Computed values

PET-OMAD-S (machine-learned potential) predicts that MoSi3C4 (P3m1, #156) has a lowest q = 0 optical phonon frequency ν_opt (minus sign if imaginary) of 102.3 1/cm, an α_V/3 (300 K) of 1.618 ppm/°C, a Grüneisen coefficient at a temperature of 300 K of 0.437, a heat capacity C_p at 300 K of 124.32 J/(mol K) and an entropy S at T = 298.15 K of 108.32 J/(mol K).

PET-OMAD-S (machine-learned potential) gives PtIn2 (Fm-3m, #225) a lowest q = 0 optical phonon frequency ν_opt (minus sign if imaginary) of 134.9 1/cm, an α_V/3 (300 K) of 12.46 ppm/°C, a Grüneisen coefficient at a temperature of 300 K of 1.969, a heat capacity C_p at 300 K of 74.55 J/(mol K) and an entropy S at T = 298.15 K of 129.75 J/(mol K).

PET-OMAD-S (machine-learned potential) gives CaZn2As2 (P-3m1, #164) an entropy S at T = 298.15 K of 179.70 J/(mol K).

r2SCAN, harmonic, at constant volume predicts that Nowotny–Juza lithium zinc phosphide (LiZnP) has a C_v (r2SCAN, harmonic, T = 298 K) of 64.8 J/(mol K).

PBEsol, quasi-harmonic to first order, at constant pressure, with the electrons' part, if any predicts that M-type lutetium tantalate (LuTaO4) has a heat capacity at constant pressure at 300 K by PBEsol of 115.8 J/(mol K).

PET-OMAD-S (machine-learned potential) predicts that zircon-type lutetium phosphate (LuPO4) (I4_1/amd, #141) has a lowest q = 0 optical phonon frequency ν_opt (minus sign if imaginary) of 95.55 1/cm, an α_V/3 (300 K) of -1.224 ppm/°C, a linear thermal expansion coefficient perpendicular to the c axis at 300 K of -0.440 ppm/°C, a CTE ∥ c at 300 K of -2.792 ppm/°C, a Grüneisen coefficient at a temperature of 300 K of -0.162 and a heat capacity C_p at 300 K of 103.98 J/(mol K). Experiment gives LuPO4 (I41/amd) a linear thermal expansion coefficient of 6.44 10⁻⁶/K (zircon, 298 to 1273 K, average over axes, high-temperature XRD), a linear thermal expansion coefficient of 6 10⁻⁶/K (in the basal plane, 298 to 1273 K, high-temperature powder XRD), a linear thermal expansion coefficient of 7.2 10⁻⁶/K (along c, 298 to 1273 K, high-temperature powder XRD) and a heat capacity of 99.72 J/(mol K) (298.15 K, fit to adiabatic and drop calorimetry).

DFT (LDA) predicts that B1 tantalum carbide (TaC) (at 2.5 GPa) has an α_V/3 (300 K) of 4.971 ppm/°C, a Grüneisen coefficient at a temperature of 300 K of 1.952, a heat capacity C_p at 300 K of 36.92 J/(mol K) and an entropy S at T = 298.15 K of 40.74 J/(mol K). Experiment gives TaC (Fm-3m) at ambient pressure a standard entropy of 10.1 cal/(mol K) (298 K). Experiment gives TaC (cubic, Fm-3m) at ambient pressure a linear thermal expansion coefficient of 6.7 10⁻⁶/K and a heat capacity of 36.6 J/(mol K).

a learned potential, harmonic, at constant volume, on a structure that the potential relaxed and DFT didn't predicts that CuNiCo2O4 (P2/m) has a constant-volume heat capacity C_V at 298 K (MLIP, harmonic approximation) of 164.0 J/(mol K).

r2SCAN+U, harmonic, at constant volume predicts that Li2TiO3 (C2/c) has a phonon heat capacity at 298 K in the harmonic approximation (r2SCAN+U) of 109.8 J/(mol K). Measurements on Li2TiO3 (A) find a heat capacity of 109.65 J/(mol K) (298 K).

DFT-PBEsol gives PdAsS (P213) a lowest q = 0 optical phonon frequency ν_opt (minus sign if imaginary) of 99.10 1/cm, an α_V/3 (300 K) of 8.043 ppm/°C, a Grüneisen coefficient at a temperature of 300 K of 1.317, a heat capacity C_p at 300 K of 70.53 J/(mol K) and an entropy S at T = 298.15 K of 90.45 J/(mol K).

DFT-PBE predicts that hcp magnesium (Mg) has a lowest q = 0 optical phonon frequency ν_opt (minus sign if imaginary) of 124.0 1/cm, an α_V/3 (300 K) of 24.40 ppm/°C, a linear thermal expansion coefficient perpendicular to the c axis at 300 K of 22.35 ppm/°C, a Grüneisen coefficient at a temperature of 300 K of 1.538, a heat capacity C_p at 300 K of 24.64 J/(mol K) and an entropy S at T = 298.15 K of 32.13 J/(mol K). As measured, it has a linear thermal expansion coefficient of 26 10⁻⁶/K (hexagonal), a linear thermal expansion coefficient of 25 10⁻⁶/K (hcp, in the basal plane, 293 K), a Grüneisen parameter of 1.51 (expansion), a heat capacity of 24.9 J/(mol K) (298.15 K, evaluated compilation) and a standard entropy of 33 J/(mol K) (298 K).

a learned potential, harmonic, at constant volume, on a structure that the potential relaxed and DFT didn't predicts that Mg3B5H21 (Cc, #9) has a constant-volume heat capacity C_V at 298 K (MLIP, harmonic approximation) of 290 J/(mol K).

PET-OMat, quasi-harmonic to first order, at constant pressure (on a structure that the potential relaxed and DFT didn't) predicts that CaLaAlO4 (I4mm) has a heat capacity at constant pressure at 300 K by a learned potential of 144.2 J/(mol K).

DFT (LDA) predicts that rock salt zirconium nitride (ZrN) (Fm-3m, #225) (at 10 GPa) has an α_V/3 (300 K) of 4.758 ppm/°C, a Grüneisen coefficient at a temperature of 300 K of 1.644, a heat capacity C_p at 300 K of 38.54 J/(mol K) and an entropy S at T = 298.15 K of 34.80 J/(mol K). In the lab, ZrN (Fm-3m) at ambient pressure shows a linear thermal expansion coefficient of 7.24 10⁻⁶/K (293 to 1373 K, 4.4% porosity), a heat capacity of 40.46 J/(mol K) (298.15 K) and a standard entropy of 38.62 J/(mol K).

PBEsol, harmonic, at constant volume gives CsInPo2 (I4/mcm, #140) a vibrational heat capacity at 298 K from PBEsol harmonic phonon calculations of 98.4 J/(mol K).

DFT-PBEsol predicts that B2 ScCu (Pm-3m) has an α_V/3 (300 K) of 13.21 ppm/°C, a Grüneisen coefficient at a temperature of 300 K of 1.609, a heat capacity C_p at 300 K of 49.52 J/(mol K) and an entropy S at T = 298.15 K of 74.06 J/(mol K).

PBEsol, harmonic gives half-Heusler ScAuSn (element: Au) a ratio of upper to lower edge frequency of the lowest phonon band gap (PBEsol, 1 if no gap) of 1.28, a ZPE (PBEsol) of 27.4 meV atom⁻¹, a phonon entropy at 298 K calculated with the PBEsol functional of 109.8 J/(mol K), an Au-projected mean phonon frequency from PBEsol of 101 1/cm, a gold mean force constant ⟨F⟩ calculated with PBEsol of 140 N/m and a one-dimensional root mean square displacement of gold atoms at 0 K (PBEsol) of 0.0317 Å.

PBEsol, harmonic, at constant volume predicts that Gd2NiCoO6 (R-3, #148) has a vibrational heat capacity at 298 K from PBEsol harmonic phonon calculations of 201 J/(mol K).

r2SCAN, harmonic, at constant volume predicts that ThRhGe (I4_1md, #109) has a C_v (r2SCAN, harmonic, T = 298 K) of 72.3 J/(mol K).

r2SCAN, harmonic, at constant volume predicts that delafossite CuGaO2 (R-3m) has a C_v (r2SCAN, harmonic, T = 298 K) of 76.8 J/(mol K).

a learned potential, harmonic, at constant volume, on a structure that the potential relaxed and DFT didn't predicts that L12 TaCo3 has a constant-volume heat capacity C_V at 298 K (MLIP, harmonic approximation) of 91.6 J/(mol K).

DFT-PBEsol gives B2 AuZn (Pm-3m) an α_V/3 (300 K) of 21.52 ppm/°C, a Grüneisen coefficient at a temperature of 300 K of 3.476, a heat capacity C_p at 300 K of 52.28 J/(mol K) and an entropy S at T = 298.15 K of 94.64 J/(mol K). Measurements on it find a linear thermal expansion coefficient of 19.9 10⁻⁶/K (298 K) and a heat capacity of 52.6 J/(mol K) (298 K).

a learned potential, harmonic, on a structure that the potential relaxed and DFT didn't predicts that Ba7CaNd4Zn24 (Cm) has an edge ratio ν_high/ν_low of the lowest-lying vibrational band gap predicted by an ML potential (1 for a gapless spectrum) of 1, a ZPE (MLIP) of 19.3 meV atom⁻¹ and a MLIP vibrational entropy S_vib at 298 K of 1602 J/(mol K).

DFT-PBEsol predicts that MgCdTe2 (P3m1, #156) has a lowest q = 0 optical phonon frequency ν_opt (minus sign if imaginary) of 23.43 1/cm, an α_V/3 (300 K) of 3.861 ppm/°C, a linear thermal expansion coefficient perpendicular to the c axis at 300 K of 4.067 ppm/°C, a CTE ∥ c at 300 K of 3.449 ppm/°C, a Grüneisen coefficient at a temperature of 300 K of 0.382 and a heat capacity C_p at 300 K of 95.84 J/(mol K).

DFT-PBEsol gives Ga2NP (R3m, #160) an entropy S at T = 298.15 K of 91.00 J/(mol K).

PET-OMAD-S (machine-learned potential) gives Ca3MgGe2 (Pn-3m, #224) an α_V/3 (300 K) of 14.16 ppm/°C, a Grüneisen coefficient at a temperature of 300 K of 1.104, a heat capacity C_p at 300 K of 145.32 J/(mol K) and an entropy S at T = 298.15 K of 219.24 J/(mol K).

PBEsol, harmonic gives cesium bromodiiodide (CsI2Br) (R3m, #160) (element: Cs) a ratio of upper to lower edge frequency of the lowest phonon band gap (PBEsol, 1 if no gap) of 1.13, a ZPE (PBEsol) of 11.8 meV atom⁻¹, a phonon entropy at 298 K calculated with the PBEsol functional of 240.8 J/(mol K), a vibrational heat capacity at 298 K from PBEsol harmonic phonon calculations of 98.8 J/(mol K), a Cs-projected mean phonon frequency from PBEsol of 37 1/cm and a one-dimensional root mean square displacement of cesium atoms at 298 K (PBEsol) of 0.277 Å.

harmonic phonons (r2SCAN+U, with PBEsol+U's Born charges) predicts that Li3CoF6 (Pna2_1, #33) has a r2SCAN+U top-to-bottom frequency ratio of the first phonon gap (1 if gapless) of 1, a r2SCAN+U ZPE of 57.6 meV atom⁻¹, a S_vib (298 K, r2SCAN+U) of 205 J/(mol K) and a phonon heat capacity at 298 K in the harmonic approximation (r2SCAN+U) of 204 J/(mol K).

DFT-PBEsol predicts that InAl2PAs2 (I-4m2, #119) has a lowest q = 0 optical phonon frequency ν_opt (minus sign if imaginary) of 62.51 1/cm, an α_V/3 (300 K) of 3.962 ppm/°C, a Grüneisen coefficient at a temperature of 300 K of 0.537, a heat capacity C_p at 300 K of 133.98 J/(mol K) and an entropy S at T = 298.15 K of 176.16 J/(mol K).

PET-OMAD-S (machine-learned potential) predicts that Sc4Se3S (Pm-3m, #221) has an α_V/3 (300 K) of 9.539 ppm/°C, a Grüneisen coefficient at a temperature of 300 K of 1.308, a heat capacity C_p at 300 K of 187.84 J/(mol K) and an entropy S at T = 298.15 K of 245.20 J/(mol K).

self-consistent phonons (a learned potential corrected by r2SCAN, on DFT's structure as the potential relaxed it when warm) predicts that BaCu3InS4 (Ama2, #40) has a dynamical stabilization temperature (SCPH, r2SCAN-corrected potential) of 0.0 K, a SCPH static frequency of the lowest cell-doubling phonon at 300 K with an r2SCAN-corrected MLIP of 22 1/cm, a static frequency of the lowest Γ-point optical phonon at 300 K from SCPH with an r2SCAN-corrected potential of 30 1/cm, a static frequency of the softest zone-centre optic mode, when that mode is polar, from SCPH at 300 K using an r²SCAN-corrected interatomic potential of 30 1/cm, a lowest static phonon frequency in the supercell at 300 K (SCPH, r2SCAN-corrected potential) of 22 1/cm and a vibrational entropy at 300 K from SCPH with an r2SCAN-corrected machine-learning potential of 326.7 J/(mol K).

PET-OMAD-S (machine-learned potential) gives C15 MgCu2 a lowest q = 0 optical phonon frequency ν_opt (minus sign if imaginary) of 102.7 1/cm, an α_V/3 (300 K) of 16.75 ppm/°C, a Grüneisen coefficient at a temperature of 300 K of 1.698, a heat capacity C_p at 300 K of 72.09 J/(mol K) and an entropy S at T = 298.15 K of 95.73 J/(mol K). When it is measured, the heat capacity is 73.41 J/(mol K) (290 to 373 K, mean over 17-100 C) and the standard entropy is 97.9 J/(mol K) (cubic, 298 K).